When La3Th intermetallic (P4/mmm, tetragonal) is calculated with r²SCAN, the mean atomic volume is 36 Å3/atom.
When rock-salt LaTe (Fm-3m) (at 1.5 GPa) is calculated with r²SCAN, the mean atomic volume is 33 Å3/atom. Measurements on LaTe (Fm-3m) at ambient pressure find a volume of 33.11 Å³/atom (diffraction).
We ran PET-OMat-S (machine-learned potential) on GaBAs2 (R3m, rhombohedral) (uniaxial strain ε = +1.5% along [0001]) and found that its mean atomic volume is 19 Å3/atom.
We ran r²SCAN on Li2BaO2 (C2/m) and found that its mean atomic volume is 15 Å3/atom.
We ran PET-OMat-S (machine-learned potential) on D019 Ti3Sn (P63/mmc, hexagonal) and found that its mean atomic volume is 18 Å3/atom.
When the magnesium beryllium nitride MgBe2N2 (P-3m1, trigonal) (at p = 3 GPa) is calculated with GGA-PBEsol, the mean atomic volume is 7 Å3/atom. When MgBe2N2 (P-3m1) at ambient pressure is measured, the volume is 7.70 Å³/atom (diffraction).
When the thallium lutetium selenide TlLu5Se8 (C2/m, monoclinic) is calculated with r2SCAN+rVV10, the mean atomic volume is 28 Å3/atom.
When Pb2CdSeTe2 (P-3m1) is calculated with PET-OMat-S (machine-learned potential), the mean atomic volume is 31 Å3/atom.
We ran r2SCAN+rVV10 on CaCuAs (P63/mmc) and found that its mean atomic volume is 20 Å3/atom.
We ran r²SCAN on the cesium protactinium oxide Cs3PaO4 (I-4m2, tetragonal) and found that its mean atomic volume is 24 Å3/atom.
When alpha-MgH2 (P42/mnm) (-1% uniaxial strain along [110]) is calculated with PET-OMAD-S (machine-learned potential), the mean atomic volume is 10 Å3/atom. Experimentally, unstrained MgH2 (P42/mnm) has a volume of 10.27 Å³/atom (diffraction).
We ran r²SCAN on Zr2AlN MAX phase and found that its mean atomic volume is 16 Å3/atom.